{"formula": "hcp Mg", "sg": "No. 194", "case": "-1.5% (0001) biaxial strain", "xc": "PET-OMAD-S (machine-learned potential)", "volume [Å³/atom]": 21.9, "observed": "unstrained Mg (P63/mmc): volume = 23.79 Å³/atom (diffraction)"}
{"formula": "Sn₃ZrHfS₅Se₅", "sg": "No. 156", "xc": "PET-OMat-S+D3(BJ) (machine-learned potential)", "elastic constant C44 [GPa]": 9.39, "highest zone-centre vibration of the computed cell [cm⁻¹]": 327.6, "energy of mixing from Zr2Sn3S5Se5 and Hf2Sn3S5Se5 in the P3m1 structure [meV/atom]": 0.997}
{"formula": "AlNiCuTa", "sg": "No. 99", "xc": "PBEsol", "volume [Å³/atom]": 13.2}
{"formula": "PdNd₂O₄", "sg": "No. 139", "xc": "r2SCAN", "remark": "4f moments left out", "magnetic moment [μB/atom]": 0.00}
{"formula": "GaCu₂Ti₂", "sg": "No. 127", "xc": "r2SCAN", "magnetic moment [μB/atom]": 0.00}
{"formula": "Cd(OH)Br", "sg": "P63mc", "xc": "r2SCAN+rVV10", "magnetic moment [μB/atom]": 0.00}
{"formula": "ZnAu₄RhLa₃", "sg": "No. 38", "xc": "r2SCAN", "density [g/cm³]": 10.63, "energy above competing phases [meV/atom]": 10, "cohesive energy [eV/atom]": 4.41, "states at Fermi level [per eV per atom]": 0.62}
{"formula": "CuLuSi", "sg": "No. 187", "xc": "phonons alone in r2SCAN, at 300 K", "mean free path of electrons at 300 K in r2SCAN [nm]": 6.3}
{"formula": "TlBrF₄", "sg": "No. 140", "xc": "r2SCAN+rVV10", "formation energy [eV/atom]": -1.35}
{"formula": "CdBa₂As₂", "sg": "No. 36", "xc": "HSE06", "calculated least direct gap [eV]": 1.02}
{"formula": "Ru₃NbTa₂", "sg": "No. 123", "xc": "PET-OMAD-S (machine-learned potential)", "bulk modulus [GPa]": 225}
{"formula": "AlB2-type HfB2", "sg": "P6/mmm", "case": "at 10 GPa", "xc": "PBEsol", "bulk modulus [GPa]": 303, "observed": "HfB2 (P6/mmm) at ambient pressure: bulk modulus = 222 GPa"}
{"formula": "In₅Pd₆", "sg": "No. 156", "xc": "r2SCAN", "density [g/cm³]": 10.15, "cohesive energy [eV/atom]": 3.84, "states at Fermi level [per eV per atom]": 0.411}
{"formula": "AlH3", "sg": "R-3c", "case": "+2% uniaxial strain along [0001]", "xc": "LDA", "remark": "without LO-TO splitting", "highest zone-center phonon [cm-1]": 1862}
{"formula": "SnNa₂Cl₆", "sg": "No. 128", "xc": "PBE", "electron effective mass [m_e]": 0.74}
{"formula": "CsCl-type LiAg", "sg": "Pm-3m", "case": "(110) surface, 4.4 Å film", "xc": "PBEsol", "mean distance to the nearest neighbour [Å]": 2.735, "distance between the film's outermost nuclei [Å]": 2.834, "shortest distance between two atoms [Å]": 2.735}
{"formula": "purple plague (Al₂Au)", "sg": "No. 225", "case": "+1.6% (110) biaxial strain", "xc": "PBE+SOC", "density of states within about 0.2 eV of the Fermi level [states/eV per atom]": 0.289, "mean Fermi velocity [10⁵ m/s]": 10.24}
{"formula": "B1 PbSe", "xc": "PBEsol", "longitudinal speed of sound in a polycrystal [km/s]": 3.354, "transverse speed of sound in a polycrystal [km/s]": 1.897, "elastic Debye temperature [K]": 205.9, "observed": "longitudinal speed of sound = 3220 m/s (NaCl type), transverse speed of sound = 1760 m/s (NaCl type), Debye temperature = 138 K (200 K, calorimetric)"}
{"formula": "TaV4Ru3", "sg": "Im-3m", "xc": "r2SCAN+rVV10", "frequency of ⁵¹V's highest NQR line [MHz]": 0.31}
{"formula": "matlockite-type CaIF", "xc": "r2SCAN+rVV10", "density [g/cm³]": 4.31, "energy above competing phases [meV/atom]": -16, "cohesive energy [eV/atom]": 4.60}
{"formula": "PdGe", "sg": "No. 194", "case": "starting prototype: NiAs", "xc": "SCAN", "density of states within about 0.2 eV of the Fermi level [states/eV per atom]": 0.382, "mean Fermi velocity [10⁵ m/s]": 8.771}
{"formula": "ZnCu₂SiS₄", "sg": "No. 31", "case": "temperature: 300, bands: hse06, carriers: holes, doping: 19", "xc": "perturbation theory (r2SCAN)", "electronic permittivity, as AMSET was given it": 6.7}
{"formula": "LiSCN", "sg": "C2/m", "xc": "r2SCAN+rVV10", "volume [Å³/atom]": 16.9}
{"formula": "TlI", "sg": "No. 88", "xc": "r2SCAN+rVV10", "density [g/cm³]": 7.27, "energy above competing phases [meV/atom]": 36, "cohesive energy [eV/atom]": 2.59, "observed": "TlI (Cmcm): cohesive energy = 425 kJ/mol (heats of formation); TlI (yellow rhombic, Cmcm): density = 7.1 g/cm³"}
{"formula": "InCuPr₂", "sg": "No. 225", "xc": "r2SCAN", "remark": "4f levels left out", "calculated band gap [eV]": 0.00}
{"formula": "CsPdCl3", "sg": "Ibam", "xc": "r2SCAN+rVV10", "bulk modulus [GPa]": 17}
{"formula": "Bi2Ti3As2O12", "sg": "R3", "xc": "r2SCAN", "magnetic moment [μB/atom]": 0.00}
{"formula": "BGaAl2N4", "sg": "I-4", "xc": "PBEsol", "formation energy [eV/atom]": -1.09}
{"formula": "MgMoO4", "sg": "Cmcm", "xc": "HSE06", "calculated band gap [eV]": 5.43, "observed": "MgMoO4 (C2/m): band gap = 4.97 eV (single crystal, optical absorption edge)"}
{"formula": "ZrMgN₂", "sg": "No. 166", "case": "start: r²SCAN", "xc": "GW (G0W0 from r2SCAN)", "calculated band gap [eV]": 2.15}
{"formula": "Ni₃CuO₄", "sg": "No. 221", "xc": "r2SCAN", "density [g/cm³]": 6.96, "energy above competing phases [meV/atom]": 46, "cohesive energy [eV/atom]": 4.67, "states at Fermi level [per eV per atom]": 0.19}
{"formula": "MgCuYS₃", "sg": "No. 63", "xc": "r2SCAN with independent particles and HSE06's gap, where absorption reaches 1 per μm", "remark": "by direct transitions alone, 0.59 eV above the indirect gap", "photon energy at which absorption reaches 1 per μm [eV]": 2.68}